DFT results

Within r²SCAN, YMgAlS4 in Imma is found to have a static dielectric constant κ of 12.
Ba2V3O9 in P21 was studied in r2SCAN+U, where its mean-field critical temperature equals 9.5 K, its Curie-Weiss temperature θCW equals -9.4 K, its magnon bandwidth W equals 4.9 meV and its max. magnon speed equals 2.2 km/s.
CsPb3Br7 in C2/m was studied in r2SCAN+rVV10, where its electric field gradient Vzz at Cs equals -7.70 ×10²¹ V/m², its EFG asymmetry parameter η at the Cs site equals 0.16, its magnitude of the Cs quadrupole coupling constant equals 0.638 MHz and its max. NQR freq. (Cs) equals 0.136 MHz.
Within HSE06 + spin-orbit coupling, Ge/Al0.0625Ga0.9375As on Zn0.625Mg0.375Se(110) is found to have a hole barrier from Ge into Al0.0625Ga0.9375As of 0.630 eV, a theoretical Eg(Ge) of 0.361 eV and a theoretical Eg(Al0.0625Ga0.9375As) of 1.040 eV.
SrRhSb in P21/c was studied in r2SCAN+rVV10, where its per-atom electron population of the occupied Rh(4d) states equals 8.7, its band center ε_4d − EF of occupied Rh states equals -2.29 eV, its per-atom electron population of the occupied Sb(5s) states equals 1.7, its band center ε_5s − EF of occupied Sb states equals -9.95 eV, its per-atom electron population of the occupied Sb(5p) states equals 3.8 and its band center ε_5p − EF of occupied Sb states equals -3.28 eV.
Within r²SCAN, Ca2Ga3Si in Pmm2 is found to have a formation energy of -0.6 eV per atom.
Within r2SCAN+rVV10, Sr4Pt2Bi5 in P2/m is found to have a ρλ along the worst axis of 40.8 ×10⁻¹⁶ Ω m².
CaZn3V2O8 in R-3m was studied in PET-OMat-S (machine-learned potential), where its Hill shear modulus equals 52.76 GPa, its VRH-averaged elastic modulus E equals 141.4 GPa, its highest phonon frequency at q = 0 for the cell used in the calculation equals 692.3 cm-1, its ΔE_mix vs. Fd-3m Ca2VO4 and Fd-3m Zn2VO4 equals 13.93 meV atom⁻¹, its Voigt-Reuss-Hill Poisson ratio ν_VRH equals 0.340 and its longitudinal wave velocity of the polycrystalline aggregate equals 6.786 km/s.
Within HISS, Sc5PdSn4 in P4/mmm is found to have a theoretical bandgap of 0.0 eV.
Within r²SCAN, alpha-boron suboxide is found to have a rigidity modulus of 220 GPa and a Young's modulus of 504 GPa. Measurements on it find a shear modulus of 204 GPa (isotropic average) and a Young's modulus of 470 GPa (ceramic, 298 K, with <1% boron, extrapolated to zero porosity).
Within HSE06, H2Se (hydrogen selenide) in Pbcm is found to have a theoretical smallest direct band-gap energy Eg,dir of 4.71 eV and a theoretical SOC-corrected band gap of 4.64 eV.
Heusler Ru2TiSn in Fm-3m was studied in r²SCAN, where its vib. free energy (50 K) equals 36 meV atom⁻¹, its vib. free energy (100 K) equals 34 meV atom⁻¹, its vib. free energy (200 K) equals 20 meV atom⁻¹, its vib. free energy (298 K) equals -5 meV atom⁻¹, its vib. free energy (600 K) equals -124 meV atom⁻¹ and its vib. free energy (1000 K) equals -340 meV atom⁻¹.
Within r²SCAN, Mn3Fe5 in Cmmm is found to have a spectral width of the hyperbolic regime of 0.00 eV and a mean imaginary dielectric constant ε₂ due to interband transitions at wavelengths of 800 to 2500 nm of 49.
Sr2Cu2ZrSe5 in C2/m was studied in rVV10 (remark: doubtful: it includes the strain energy of another functional's geometry), where its formation energy equals -1.2 eV per atom.
Within r2SCAN+U+rVV10, KSrVCl6 in P-31c is found to have a me* of 12.00 m0.
Within r2SCAN shifted to the HSE06 gap + spin-orbit coupling, CaPb2Cl6 in P42/mnm is found to have a no(589 nm) of 1.97 and a refractive index n in the crystallographic c direction at λ = 589 nm of 2.02.
Ti7W5 in Cmmm (+1.5% biaxial strain in the (001) plane) was studied in PET-MAD-S 1.6 (machine-learned potential), where its volume equals 17 Å^3/atom.
Within r2SCAN+rVV10, Ni3N(0001) [P6322] grown on BP(110) [F-43m] (remark: this method failed a lab check: work of separation) is found to have an ideal work of separation (W_sep) of 3.40 J m⁻².
Within Stillinger-Weber (force field), greenockite (cadmium sulfide) (-2% biaxial strain in the (10-10) plane) is found to have a ΔE vs. the undeformed cell of 8.546 meV atom⁻¹ and an average of the two in-plane principal stresses (tension taken as positive) of -2.825 GPa.
Pd2HfSb in P4/mmm was studied in r²SCAN, where its bare plasma frequency ωpl equals 5.04 eV, its r.m.s. Fermi speed equals 7.81 ×10⁵ m/s, its ρ·λ equals 16.1 ×10⁻¹⁶ Ω m², its lowest free-carrier plasma energy equals 2.80 eV, its maximum plasma energy ħω_p equals 5.84 eV and its resistivity–mean free path product along the best axis equals 12.3 ×10⁻¹⁶ Ω m².
Within r2SCAN+rVV10, WMo2S6 in P-6m2 is found to have a theoretical SOC-corrected minimum direct gap of 1.38 eV.
AuBiS2 in R-3m (+1.5% biaxial strain in the (0001) plane) was studied in HSE06, where its lowest Γ-point phonon frequency excluding acoustic modes (imaginary reported as negative) equals 34.37 cm-1.
NbO(PO4) in Cc was studied in r²SCAN, where its energy above the convex hull equals 11 meV atom⁻¹, its cohesive energy equals 6.11 eV per atom and its ρ equals 3.76 g/cm3.
VO2 in C2/m was studied in r2SCAN+U shifted to the HSE06 gap, where its index of refraction at 40° to the a-axis for a wavelength of 589 nm equals 2.46, its principal refractive index at 589 nm (axis inclined 36° to c) equals 2.75 and its index of refraction for b-polarized light (589 nm) equals 2.78. Experimentally, VO2 (P21/c) has a refractive index of 2.51 (at 630 nm).
Within r²SCAN, Nb3W2Mo2 in P-1 is found to have a colour parameter L* of 81, a CIE a* of 2, a colour coordinate b* of 0.00 and a C*ab of 2.
KN5 in Pnma was studied in r²SCAN, where its C44 equals 5.5 GPa, its C55 equals 8.0 GPa and its C66 equals 6.9 GPa.
CoPSe (cobalt phosphoselenide) in P21/c was studied in r2SCAN + spin-orbit coupling (remark: The undoped crystal's own electrons and holes change the coefficient by 10 μV/K or more up to 10¹⁹ per cm³ at 600 K and up to 10²⁰ at 900 K, and the second set's often at heavier doping and lower temperature too. Those values hang on the gap, and on giving electrons and holes the same relaxation time. r2SCAN usually makes a gap too narrow. HSE06 gives these bands a gap of 0.92 eV), where its intrinsic σ/τ at 300 K equals 0.012 ×10¹⁸ per Ω m s, its intrinsic σ/τ at 600 K equals 0.51 ×10¹⁸ per Ω m s and its intrinsic σ/τ at 900 K equals 2.3 ×10¹⁸ per Ω m s.
Within PBEsol, with the gap widened to HSE06's, AlSi2P in R3m (carriers: electrons) is found to have a high-frequency dielectric constant with the band gap corrected to the HSE06 value of 9.7 and a static dielectric constant ε0 with a scissor correction to the HSE06 gap of 10.7.
Within HSE06, Mg4Ta2O9 in P21/c is found to have a volume of 11 Å^3/atom. Experiment gives Mg4Ta2O9 (P-3c1) a volume of 10.82 Å³/atom (diffraction).
Sc2O2S(0001) [P63/mmc] grown on Si(111) [Fd-3m] was studied in r2SCAN+rVV10, where its minimum distance across the interface d_min equals 1.79 angstrom.
Within r2SCAN+rVV10, a Cr_Nb center in rocksalt niobium carbide in Fm-3m (1 in 16) (remark: doubtful) is found to have a substitution energy E_sub of 1.9 eV.
Within r²SCAN, Ag2CdSiTe2Se2 in P1 is found to have a formation energy of -0.3 eV per atom.